When positive charge carriers (holes) in β-RhBi2 is calculated with r2SCAN + SOC (remark: The undoped crystal's own electrons and holes change the coefficient by 10 μV/K or more up to 10²¹ per cm³ at 300 K, up to 10²¹ at 600 K and up to 10²¹ at 900 K, and the second set's often at heavier doping and lower temperature too. Those values hang on the overlap, and on giving electrons and holes the same relaxation time. HSE06 gives these bands no gap), the Seebeck coefficient α for a doping density of 1e+18/cm³ at 300 K is 4 uV/K, the Seebeck coefficient α for a doping density of 1e+19/cm³ at 300 K is 5 uV/K, the Seebeck coefficient α for a doping density of 1e+20/cm³ at 300 K is 8 uV/K and the Seebeck coefficient α for a doping density of 1e+21/cm³ at 300 K is 21 uV/K. When GdCoSi (P4/nmm) is calculated with r²SCAN, the shear modulus of elasticity is 64.3 GPa, the Young's modulus of elasticity is 156 GPa, the Poisson ratio (ν) is 0.22, the volumetric mass density is 7.71 g/cm³, the bulk modulus (K) is 90.2 GPa and the universal anisotropy index A^U is 1.2. When La4Si2O7S3 (I4_1/amd, #141) is calculated with r²SCAN, the vibrational Helmholtz free energy at 50 K is 64 meV atom⁻¹, the vibrational Helmholtz free energy at 100 K is 62 meV atom⁻¹, the vibrational Helmholtz free energy at 200 K is 50 meV atom⁻¹, the vibrational Helmholtz free energy at 298 K is 30 meV atom⁻¹, the vibrational Helmholtz free energy at 600 K is -67 meV atom⁻¹ and the vibrational Helmholtz free energy at 1000 K is -251 meV atom⁻¹. We ran GGA-PBE on Na2CdGe2S6 (Cc) and found that its cell volume per atom is 25.4 Å³ per atom. In experiments on it, the volume is 23.99 Å³/atom (296 K, diffraction). We ran HSE on Cl at the O position (ClO) in Li3SbO4 (P2/c, #13) (site 4g at 0.26 0.14 0.02) and found that its charge-state transition level (+1/−1) referenced to the VBM is 4.26 eV and its charge-state transition level (+1/−1) under the CBM is 0.89 eV. We ran r2SCAN+rVV10 on La2YSe3 (P-3m1) and found that its bare Drude plasma energy is 5.25 eV, its lowest bare plasma energy over all polarisations is 5.12 eV, its first (lowest) plasmon energy is 11.60 eV, its LSPR quality factor −ε′/ε″ (λ = 633 nm) is 0.91, its solar absorptivity of the opaque material is 39 % and its fraction of daylight transmitted by a 10-nm-thick film is 71 %. When a tetragonal NbAs (103)/rhombohedral BiAlO3 (11-20) stack is calculated with r2SCAN+rVV10, the closest atomic contact across the interface is 1.86 angstrom. When BaMo2H8 (Cm, #8) is calculated with r²SCAN, the reflectance at 450 nm is 32 %, the reflectance at 550 nm is 29 %, the reflectance at 633 nm is 31 % and the reflectance at 650 nm is 32 %. When Sr2CrN3 (Cmcm, #63) is calculated with r²SCAN, the plasma energy ħω_p is 2.16 eV, the rms band velocity at the Fermi level is 2.97 ×10⁵ m/s, the figure of merit ρ_0λ is 35.0 ×10⁻¹⁶ Ω m², the lowest plasma frequency ω_p is 0.89 eV, the ħω_p (max) is 3.31 eV and the ρλ product along the best axis is 16.5 ×10⁻¹⁶ Ω m². When OsC4O4 (Ibam, #72) is calculated with r2SCAN+rVV10, the calculated E_gap is 2.52 eV. We ran GGA-PBEsol on SrTa2O6 (P4/mmm, #123) and found that its lowest zone-center optical phonon frequency (negative if imaginary) is 67.87 cm⁻¹, its mean clamped-ion dielectric constant is 5.265, its directionally averaged long-wavelength refractive index is 2.295 and its signed birefringence (n_ε − n_ω) is -0.015. When C9H12ClCuN5O6 (P-1, #2) is calculated with HSE, the maximum absolute local magnetic moment on Cu (atomic-sphere integration) is 0.75 μ_B. When Mn5FeAl3B6 (Amm2, #38) is calculated with r²SCAN, the calculated E_gap is 0.00 eV. We ran r²SCAN on Ba4Ir6O19 (I23, #197) and found that its calculated E_gap is 0.00 eV. We ran HSE06 + SOC on In2Se3 (P-3m1) and found that its Seebeck coefficient S of the undoped material at 600 K is -245 uV/K and its Seebeck coefficient S of the undoped material at 900 K is -178 uV/K. When CaSc4Cu5 (P4/mmm, #123) is calculated with r²SCAN, the minimum scandium–copper bond distance d_min is 2.72 angstrom and the minimum calcium–copper bond distance d_min is 3.10 angstrom. When Tl2CuCrBr6 (Fm-3m, #225) is calculated with HSE, the maximum absolute local magnetic moment on Cr (atomic-sphere integration) is 3.02 μ_B. When YMg7 (Fm-3m, #225) is calculated with r²SCAN, the plasma energy ħω_p is 5.52 eV, the rms band velocity at the Fermi level is 7.39 ×10⁵ m/s, the figure of merit ρ_0λ is 13.1 ×10⁻¹⁶ Ω m² and the spin polarization P of the electric current is -36 %. When Sc2PdCu2 (I4/mmm, #139) is calculated with r²SCAN, the cell volume per atom is 16.1 Å³ per atom. When Sc4TiTaMo4C10 (R3m, #160) is calculated with r2SCAN with the coupling to phonons, the r2SCAN Sommerfeld coefficient is 58.02 mJ/(mol K²). We ran r²SCAN on Ag4GeP10 (R3m) (at 600 K) and found that its cubic-to-harmonic force ratio in percent at classical thermal displacements is 25, its 100 × τ_4ph⁻¹/τ_total⁻¹ for heat-carrying modes is 23 and its 100 × κ_C/(κ_P + κ_C) is 21. When a neutral Cd vacancy (VCd) in CdGaSbS (R3m, #160) (Cd-rich) is calculated with r2SCAN+rVV10, the formation enthalpy is 1.91 eV. We ran r²SCAN on Pd2Au6Sn (P4_2/mnm, #136) and found that its Pd 4d electron count per atom (filled states) is 9.4, its barycentre of the filled part of the Pd 4d band referenced to the Fermi energy is -2.77 eV, its Au 5d electron count per atom (filled states) is 9.7, its barycentre of the filled part of the Au 5d band referenced to the Fermi energy is -4.42 eV, its Sn 5s electron count per atom (filled states) is 1.5 and its barycentre of the filled part of the Sn 5s band referenced to the Fermi energy is -7.98 eV. When electrons in AlF3 (Cmcm) is calculated with HSE06 + SOC, the (PF/τ)_max (300 K) is 3.2 ×10¹⁰ W/(m K² s), the (PF/τ)_max (600 K) is 8.9 ×10¹⁰ W/(m K² s) and the (PF/τ)_max (900 K) is 16 ×10¹⁰ W/(m K² s). We ran r2SCAN+rVV10 with HSE06 band edges on N on Se's site in α-SnSe (Pnma) (in the growth that favours it most) and found that its E_f(q = +1, E_F = E_VBM) is 3.09 eV, its E_f(q = 0, E_F = E_VBM) is 2.73 eV and its E_f(q = -1, E_F = E_VBM) is 2.73 eV. When YSn2 (Cmmm, #65) is calculated with r²SCAN, the E_form is -0.61 eV atom⁻¹. In the lab, YSn2 (Cmcm) shows a formation enthalpy of -195 kJ/mol, or -0.672 eV per atom (at room temperature, by calorimetry). We ran r²SCAN on Y2MgRhO6 (R3, #146) and found that its avg. Bader charge (Y) is 2.24 e, its avg. Bader charge (Mg) is 1.75 e, its avg. Bader charge (Rh) is 1.60 e and its avg. Bader charge (O) is -1.30 e. We ran r2SCAN+U on BiMgCrO5 (P2_1/c, #14) and found that its valence-band effective DOS at 300 K is 5.7e+19 cm⁻³, its splitting between the top valence band and the next same-spin band is 0.02 eV and its energy separation between the spin-up and spin-down valence-band maxima is 1.91 eV. We ran WC on cubic antiperovskite Fe3ZnC and found that its net magnetic moment μ is 0.91 Bohr magnetons per atom. When a 4H-SiC channel with an amorphous Nd0.9La0.1O1.5 dielectric is calculated with r²SCAN (remark: a learned potential made the glass), the mass density of the insulator is 6.511 g/cm³ and the optical permittivity of the dielectric is 4.153. We ran r2SCAN+rVV10 on LiInSnSe4 (I-4, #82) and found that its In quadrupolar coupling constant C_Q (absolute value) is 3.09 MHz, its highest In NQR frequency is 0.515 MHz, its main component V_zz of the EFG tensor at Sn is 1.78 ×10²¹ V/m², its EFG asymmetry parameter η at the Sn site is 0.00, its main component V_zz of the EFG tensor at Se is -30.8 ×10²¹ V/m² and its EFG asymmetry parameter η at the Se site is 0.75. When Sr3Al2O6 (I4/mmm, #139) is calculated with r²SCAN, the calculated E_gap is 2.64 eV. In the lab, Sr3Al2O6 (Pa-3) shows a band gap of 6.3 eV.